{"compound": "ZrSnO₄", "space_group": "Pmma", "system": "temperature: 300, grain: 20", "method": "Boltzmann equation in PET-MAD, on a structure that the potential relaxed and DFT didn't", "wave-like tunneling fraction of κL at room temperature from the Boltzmann transport equation with a machine learning potential [%]": 4.02, "relative weight of the four-phonon channel in the scattering of phonons that carry heat, from MLIP-based Boltzmann transport at room temperature [%]": 6.2, "mean free path above which phonons carry half of the heat at room temperature (Boltzmann transport, machine-learned potential) [nm]": 36.6, "MLIP lattice thermal conductivity in the a direction at room temperature from the phonon BTE [W/mK]": 18.52, "phononic thermal conductivity κph parallel to the crystallographic b axis at room temperature from the BTE with a machine learning potential (MLP) [W/mK]": 24.14, "lattice thermal conductivity along [001] at room temperature obtained by solving the BTE with MLIP force constants [W/mK]": 13.55}
{"compound": "CsZnIn2P3", "space_group": "Ama2", "system": "temperature: 300", "method": "Boltzmann equation in PET-MAD, on a structure that the potential relaxed and DFT didn't", "wave-like tunneling fraction of κL at room temperature from the Boltzmann transport equation with a machine learning potential [%]": 2.75, "relative weight of the four-phonon channel in the scattering of phonons that carry heat, from MLIP-based Boltzmann transport at room temperature [%]": 22.5, "mean free path above which phonons carry half of the heat at room temperature (Boltzmann transport, machine-learned potential) [nm]": 101.7, "MLIP lattice thermal conductivity in the a direction at room temperature from the phonon BTE [W/mK]": 6.07, "phononic thermal conductivity κph parallel to the crystallographic b axis at room temperature from the BTE with a machine learning potential (MLP) [W/mK]": 4.54, "lattice thermal conductivity along [001] at room temperature obtained by solving the BTE with MLIP force constants [W/mK]": 4.82}
{"compound": "CuBeO₂", "space_group": "P-4m2", "system": "temperature: 300", "method": "Boltzmann equation in PET-OMat, on a structure that the potential relaxed and DFT didn't", "wave-like tunneling fraction of κL at room temperature from the Boltzmann transport equation with a machine learning potential [%]": 1.00, "relative weight of the four-phonon channel in the scattering of phonons that carry heat, from MLIP-based Boltzmann transport at room temperature [%]": 5.0, "mean free path above which phonons carry half of the heat at room temperature (Boltzmann transport, machine-learned potential) [nm]": 54.0, "MLIP lattice thermal conductivity in the a direction at room temperature from the phonon BTE [W/mK]": 36.58, "phononic thermal conductivity κph parallel to the crystallographic b axis at room temperature from the BTE with a machine learning potential (MLP) [W/mK]": 36.58, "lattice thermal conductivity along [001] at room temperature obtained by solving the BTE with MLIP force constants [W/mK]": 18.58}
{"compound": "Ti₅Ni₄CuGaGe₄", "space_group": "R3m", "system": "temperature: 300", "method": "Boltzmann equation in PET-MAD, on a structure that the potential relaxed and DFT didn't", "wave-like tunneling fraction of κL at room temperature from the Boltzmann transport equation with a machine learning potential [%]": 1.94, "relative weight of the four-phonon channel in the scattering of phonons that carry heat, from MLIP-based Boltzmann transport at room temperature [%]": 3.9, "mean free path above which phonons carry half of the heat at room temperature (Boltzmann transport, machine-learned potential) [nm]": 43.5, "MLIP lattice thermal conductivity in the a direction at room temperature from the phonon BTE [W/mK]": 14.36, "phononic thermal conductivity κph parallel to the crystallographic b axis at room temperature from the BTE with a machine learning potential (MLP) [W/mK]": 14.36, "lattice thermal conductivity along [001] at room temperature obtained by solving the BTE with MLIP force constants [W/mK]": 10.11}
{"compound": "indium oxide (In₂O₃)", "space_group": "Ccce", "system": "temperature: 300", "method": "Boltzmann equation in PET-MAD, on a structure that the potential relaxed and DFT didn't", "wave-like tunneling fraction of κL at room temperature from the Boltzmann transport equation with a machine learning potential [%]": 17.88, "relative weight of the four-phonon channel in the scattering of phonons that carry heat, from MLIP-based Boltzmann transport at room temperature [%]": 6.9, "mean free path above which phonons carry half of the heat at room temperature (Boltzmann transport, machine-learned potential) [nm]": 79.1, "MLIP lattice thermal conductivity in the a direction at room temperature from the phonon BTE [W/mK]": 4.43, "phononic thermal conductivity κph parallel to the crystallographic b axis at room temperature from the BTE with a machine learning potential (MLP) [W/mK]": 4.62, "lattice thermal conductivity along [001] at room temperature obtained by solving the BTE with MLIP force constants [W/mK]": 5.07, "observed": "In2O3 (Ia-3): thermal conductivity 15 W/(m K) (single crystal, 300 K); In2O3 (cubic, Ia-3): thermal conductivity 13.09 W/(m K) (single crystal, 298 K)"}
{"compound": "K₂ZnV₂O₇", "space_group": "P-42₁m", "system": "temperature: 300", "method": "Boltzmann equation in PET-MAD, on a structure that the potential relaxed and DFT didn't", "wave-like tunneling fraction of κL at room temperature from the Boltzmann transport equation with a machine learning potential [%]": 42.43, "relative weight of the four-phonon channel in the scattering of phonons that carry heat, from MLIP-based Boltzmann transport at room temperature [%]": 17.2, "mean free path above which phonons carry half of the heat at room temperature (Boltzmann transport, machine-learned potential) [nm]": 5.3, "MLIP lattice thermal conductivity in the a direction at room temperature from the phonon BTE [W/mK]": 1.02, "phononic thermal conductivity κph parallel to the crystallographic b axis at room temperature from the BTE with a machine learning potential (MLP) [W/mK]": 1.02, "lattice thermal conductivity along [001] at room temperature obtained by solving the BTE with MLIP force constants [W/mK]": 0.58}
{"compound": "Ag₂MgGeTe₄", "space_group": "I-42m", "system": "temperature: 300", "method": "Boltzmann equation in PET-MAD, on a structure that the potential relaxed and DFT didn't", "wave-like tunneling fraction of κL at room temperature from the Boltzmann transport equation with a machine learning potential [%]": 5.01, "relative weight of the four-phonon channel in the scattering of phonons that carry heat, from MLIP-based Boltzmann transport at room temperature [%]": 24.2, "mean free path above which phonons carry half of the heat at room temperature (Boltzmann transport, machine-learned potential) [nm]": 49.9, "MLIP lattice thermal conductivity in the a direction at room temperature from the phonon BTE [W/mK]": 1.69, "phononic thermal conductivity κph parallel to the crystallographic b axis at room temperature from the BTE with a machine learning potential (MLP) [W/mK]": 1.69, "lattice thermal conductivity along [001] at room temperature obtained by solving the BTE with MLIP force constants [W/mK]": 1.53}
{"compound": "Zn₂Pt₃O₈", "space_group": "P4₃32", "system": "temperature: 300", "method": "Boltzmann equation in PET-MAD, on a structure that the potential relaxed and DFT didn't", "wave-like tunneling fraction of κL at room temperature from the Boltzmann transport equation with a machine learning potential [%]": 1.91, "relative weight of the four-phonon channel in the scattering of phonons that carry heat, from MLIP-based Boltzmann transport at room temperature [%]": 3.3, "mean free path above which phonons carry half of the heat at room temperature (Boltzmann transport, machine-learned potential) [nm]": 211.8, "MLIP lattice thermal conductivity in the a direction at room temperature from the phonon BTE [W/mK]": 14.47, "phononic thermal conductivity κph parallel to the crystallographic b axis at room temperature from the BTE with a machine learning potential (MLP) [W/mK]": 14.47, "lattice thermal conductivity along [001] at room temperature obtained by solving the BTE with MLIP force constants [W/mK]": 14.47}
{"compound": "Ba2CaSb2", "space_group": "P21/c", "system": "temperature: 300", "method": "Boltzmann equation in PET-MAD, on a structure that the potential relaxed and DFT didn't", "wave-like tunneling fraction of κL at room temperature from the Boltzmann transport equation with a machine learning potential [%]": 20.02, "relative weight of the four-phonon channel in the scattering of phonons that carry heat, from MLIP-based Boltzmann transport at room temperature [%]": 11.4, "mean free path above which phonons carry half of the heat at room temperature (Boltzmann transport, machine-learned potential) [nm]": 12.2, "MLIP lattice thermal conductivity in the a direction at room temperature from the phonon BTE [W/mK]": 0.72, "phononic thermal conductivity κph parallel to the crystallographic b axis at room temperature from the BTE with a machine learning potential (MLP) [W/mK]": 0.58, "lattice thermal conductivity along [001] at room temperature obtained by solving the BTE with MLIP force constants [W/mK]": 0.70}
{"compound": "SrThV₂O₆", "space_group": "Pmc2₁", "system": "temperature: 300", "method": "Boltzmann equation in PET-OMat, on a structure that the potential relaxed and DFT didn't", "wave-like tunneling fraction of κL at room temperature from the Boltzmann transport equation with a machine learning potential [%]": 14.55, "relative weight of the four-phonon channel in the scattering of phonons that carry heat, from MLIP-based Boltzmann transport at room temperature [%]": 3.8, "mean free path above which phonons carry half of the heat at room temperature (Boltzmann transport, machine-learned potential) [nm]": 35.3, "MLIP lattice thermal conductivity in the a direction at room temperature from the phonon BTE [W/mK]": 4.71, "phononic thermal conductivity κph parallel to the crystallographic b axis at room temperature from the BTE with a machine learning potential (MLP) [W/mK]": 4.01, "lattice thermal conductivity along [001] at room temperature obtained by solving the BTE with MLIP force constants [W/mK]": 3.31}